Simulation summary

AlAs4Ga5P2 [Pmm2], +3.6% shear, axes [010] and [001]; HSE06@PBE; theoretical energy gap: 1.7 eV
hexagonal F3MgRb; r²SCAN; me*: 0.49 m₀
BiHf2NaO6 [R3], +1% uniaxial strain parallel to [11-20]; r²SCAN; cell parameter a: 5.700 angstrom; c-axis lattice parameter: 14.26 angstrom; volumetric mass density: 8.448 g/cm3; mean NN distance: 2.111 angstrom; shortest Na–X distance (X in the first shell): 2.475 angstrom; maximum first-shell bond length around sodium: 2.604 angstrom
C9H9N3O4 [P-1]; r²SCAN+rVV10; average volume of carbon atoms by Bader partitioning: 8.0 Å3; average volume of hydrogen atoms by Bader partitioning: 5.9 Å3; average volume of oxygen atoms by Bader partitioning: 15.6 Å3; average volume of nitrogen atoms by Bader partitioning: 15.0 Å3
Li3Au5 [Cmmm], (111) surface, slab: large; r²SCAN; meta-GGA (r2SCAN) adsorption energy for *H: -0.03 eV; meta-GGA (r2SCAN) adsorption energy for *S: -1.00 eV; E_ads(H) − E_ads(S) (r2SCAN): 0.97 eV
sulvanite-type Cu3S4Ta, positive charge carriers (holes); HSE06 + spin-orbit coupling; thermoelectric power (TEP) at 900 K with doping of 1e+18 per cubic centimetre: 745 uV/K; thermoelectric power (TEP) at 900 K with doping of 1e+19 per cubic centimetre: 547 uV/K; thermoelectric power (TEP) at 900 K with doping of 1e+20 per cubic centimetre: 350 uV/K; thermoelectric power (TEP) at 900 K with doping of 1e+21 per cubic centimetre: 165 uV/K
Ca6O8Sn [Fm-3m], calcium-site vacancy; r²SCAN with HSE06 band edges (remark: further charges may be stable); 0–0 transition energy for electron capture starting from charge state -1: 3.12 eV; lattice relaxation energy for electron capture by the -1 charge state: 0.84 eV; average phonon energy for electron capture in charge state -1: 53 meV; lower limit of the Huang-Rhys parameter for electron capture at q = -1: 15.9; classical ΔEb for nonradiative electron capture at charge -1: 1.53 eV; emission peak energy for radiative electron capture in charge state -1: 2.27 eV
L12-ordered CoPd3; r²SCAN; mean atomic volume: 14 Å3/atom
GeSeSO8 [Cm]; r²SCAN+D3(BJ) (remark: doubtful); directionally averaged hole effective mass (harmonic mean): 3.710 m₀
SrPuGe [P4/nmm]; r²SCAN; color coordinate L*: 70; a* coordinate in CIELAB color space: -3; b* value: -4; CIELAB chroma: 5
Ruddlesden–Popper Sr3Ti2O7 [I4/mmm]; r²SCAN0; theoretical energy gap: 4.6 eV [measured: band gap 3.44 eV (powder, 295 K, diffuse reflectance)]
Fe5GdP3 [Pnma]; r²SCAN; normalized first moment of the occupied P 3p projected density of states about EF: -5.04 eV
AgSTeY [R-3m]; r²SCAN+rVV10; modulus of rigidity (G): 20.6 GPa; Young's modulus E: 55.9 GPa; Poisson ratio: 0.36; volumetric mass density: 5.83 g/cm3; bulk modulus of elasticity: 65.5 GPa; AU: 0.56
Pb8SSe6Sn2Te3 [Pm]; PET-OMAD-S (machine-learned potential); VRH shear modulus G: 22.26 GPa; Young's modulus (Voigt–Reuss–Hill average): 57.62 GPa; highest Gamma-point phonon wavenumber of the calculated cell: 170.8 cm⁻¹; ΔE_mix vs. R3m Pb4SnSe3Te2 and R3m Pb4SnSe3S2: 5.745 meV/atom; Poisson's ratio (Hill): 0.294; vL (polycrystal): 3.104 km/s
Al3Sc2Si2 [C2/m]; r²SCAN; nearest-neighbour Si–Si distance: 2.33 angstrom; shortest Al–Si bond length: 2.53 angstrom; shortest Sc–Si bond length: 2.73 angstrom
As4CaY2Zr [P2/m]; r²SCAN; elastic stiffness constant C11: 154 GPa; elastic stiffness constant C12: 39.7 GPa; elastic stiffness constant C13: 52.8 GPa; elastic stiffness constant C22: 149 GPa; elastic stiffness constant C23: 52.5 GPa; elastic stiffness constant C33: 137 GPa
In4Se3 (100) grown on PaOBr3 (10-1); r²SCAN+rVV10; separation work: 0.251 J/m2; shortest interatomic distance across the interface: 2.79 angstrom; potential step due to the interface dipole: -0.924 eV
Al4N3P [P-43m]; PET-OMat-S (machine-learned potential); lowest ω_opt(Γ) (< 0 if imaginary): 231.5 cm⁻¹; directionally averaged lattice thermal conductivity κL at room temperature: 53.75 W m⁻¹ K⁻¹; average κL at room temperature (isotopically pure): 53.76 W m⁻¹ K⁻¹
Ag5Y [P4/mmm], at the lattice parameters of Mg5Y; r²SCAN; (ρλ)_c: 15.04 10⁻¹⁶ Ω m²
Ta3Nb4W2 [C2/m]; r²SCAN; main component Vzz of the EFG tensor at W: -5.67 ×10²¹ V/m²; η of the EFG at W: 0.71
Sr3AsN [Pnma], (121) surface, ending in 4 Sr over Sr; r²SCAN+rVV10 (remark: The ionisation energy lies outside the usual range, so it may be wrong); depth of empty surface states below the conduction band minimum: 0.76 eV; mean tensile surface stress (τ11 + τ22)/2: 0.8 N/m
Ru(0001) on TiO2-ended BaTiO3(001) (cubic perovskite structure); r²SCAN+rVV10 (remark: this method failed a lab check: a work of adhesion's change between two substrates); ideal work of separation (W_sep): 2.21 J/m2; Wad (capped at 2γ_metal): 2.21 J/m2; Young contact angle θY: 108 °
OSSb2Se [P1]; PBEsol (remark: doubtful: the cells may differ in a second way, such as a distortion that only some of them made, so their differences needn't come from the stated change); mean atomic volume: 22 Å3/atom
B2CoIrY [I-4m2]; r²SCAN; DOS at the Fermi level (SOC included): 0.30 per eV per atom; binding energy per atom relative to free atoms (SOC included): 6.15 eV/atom
F6TlV [R-3m]; PET-MAD-S 1.6 (machine-learned potential); B0: 19 GPa
Sc2FeSnC [P4/mmm]; r²SCAN; unscreened free-carrier plasma energy ħω_p: 2.76 eV; minimum Drude plasma frequency over polarization directions: 2.57 eV; energy of the lowest-lying plasmon: 15.44 eV; solar absorptivity of the opaque material: 50 %; visible light transmission (VLT) through a 10 nm film: 30 %; width of the hyperbolic region: 0.00 eV
Bi2FePdZr2 [I-42d]; r²SCAN; maximum Pockels coefficient r_max: 1.28 pm/V; largest product of the cubed refractive index and the Pockels coefficient: 120 pm/V; highest n³r normalized by the relative permittivity in the field direction: 3.32 pm/V
Hf3C [P6322]; PBEsol; formation energy per atom: -0.4 eV/atom
ordered zinc-blende GeSi, nitrogen hopping between interstitial positions, -1 charge state; HSE06; migration energy for three-dimensional diffusion: 1.21 eV
C4PtTh6 [Cmcm]; r²SCAN+rVV10; modulus of rigidity (G): 55 GPa; Young's modulus E: 143 GPa
Cl8Ge2KY [P-1]; r²SCAN+rVV10; main component Vzz of the EFG tensor at K: -1.70 ×10²¹ V/m²; η of the EFG at K: 0.24; K NQCC (absolute value): 2.48 MHz; highest zero-field quadrupole resonance frequency of the K nuclei: 1.25 MHz; main component Vzz of the EFG tensor at Y: -5.11 ×10²¹ V/m²; η of the EFG at Y: 0.59
CTe2Y4 [C2/m]; r²SCAN+rVV10; elastic stiffness constant C11: 88.0 GPa; elastic stiffness constant C12: 38.2 GPa; elastic stiffness constant C13: 48.6 GPa; elastic stiffness constant C22: 154 GPa; elastic stiffness constant C23: 38.9 GPa; elastic stiffness constant C33: 137 GPa